crystal; symmetry; method; result; experimental value
CoBr2; P-3m1; r2SCAN+U+rVV10; "rigidity modulus μ of the isotropic aggregate 13.6 GPa; polycrystalline Young's modulus E 34.6 GPa; isotropic Poisson ratio ν 0.275; elastic stiffness coefficient c11 74.3 GPa; elastic stiffness coefficient c12 25.7 GPa; elastic stiffness coefficient c13 9.4 GPa"; -
hcp Tc; P63/mmc; vdW-DF2; "rigidity modulus μ of the isotropic aggregate 115 GPa; polycrystalline Young's modulus E 300 GPa; isotropic Poisson ratio ν 0.299; elastic stiffness coefficient c11 408 GPa; elastic stiffness coefficient c12 181 GPa; elastic stiffness coefficient c13 149 GPa"; shear modulus 123 GPa (hcp, polycrystal, 298 K), Young's modulus 322 GPa (hcp, polycrystal, 298 K), Poisson's ratio 0.309 (hcp, polycrystal, 298 K)
LaB6; Pm-3m; r2SCAN+D4; "rigidity modulus μ of the isotropic aggregate 143 GPa; polycrystalline Young's modulus E 340 GPa; isotropic Poisson ratio ν 0.191; elastic stiffness coefficient c11 502 GPa; elastic stiffness coefficient c12 24.2 GPa; elastic stiffness coefficient c13 24.2 GPa"; Young's modulus 400 GPa, Poisson's ratio 0.2, C11 453.3 GPa (single crystal, 300 K, sound velocity), C12 18.2 GPa (single crystal, 300 K, sound velocity)
Cr3Si; Pm-3n; r2SCANh; "rigidity modulus μ of the isotropic aggregate 77.4 GPa; polycrystalline Young's modulus E 185 GPa; isotropic Poisson ratio ν 0.194"; shear modulus 137 GPa, Young's modulus 350 GPa, Poisson's ratio 0.286
NbFeSb half-Heusler; -; AM05; "rigidity modulus μ of the isotropic aggregate 88.5 GPa; polycrystalline Young's modulus E 229 GPa; isotropic Poisson ratio ν 0.293; elastic stiffness coefficient c11 345 GPa; elastic stiffness coefficient c12 104 GPa; elastic stiffness coefficient c13 104 GPa"; -
zircon-type LuPO4; I41/amd; revPBE+D3; "rigidity modulus μ of the isotropic aggregate 69.2 GPa; polycrystalline Young's modulus E 180 GPa; isotropic Poisson ratio ν 0.301; elastic stiffness coefficient c11 287 GPa; elastic stiffness coefficient c12 28.3 GPa; elastic stiffness coefficient c13 99.5 GPa"; shear modulus 73.3 GPa (Hill average of elastic constants measured by Brillouin scattering), Young's modulus 192.1 GPa (Hill average of elastic constants measured by Brillouin scattering), Poisson's ratio 0.31 (Hill average of elastic constants measured by Brillouin scattering), C11 320 GPa (Brillouin scattering), C12 36 GPa (Brillouin scattering), C13 115 GPa (Brillouin scattering)
ilmenite-type MgSiO3; -; RPBE; "rigidity modulus μ of the isotropic aggregate 110 GPa; polycrystalline Young's modulus E 273 GPa; isotropic Poisson ratio ν 0.242; elastic stiffness coefficient c11 397 GPa; elastic stiffness coefficient c12 132 GPa; elastic stiffness coefficient c13 59.3 GPa"; "shear modulus 132 GPa (ilmenite structure, 298 K, isotropic average), Poisson's ratio 0.24 (akimotoite), C11 457 GPa (single crystal, Brillouin spectroscopy at room conditions), C12 153 GPa (single crystal, Brillouin spectroscopy at room conditions), C13 70 GPa (ilmenite, single crystal); MgSiO3 (phase not stated): Young's modulus 90 GPa (ceramic)"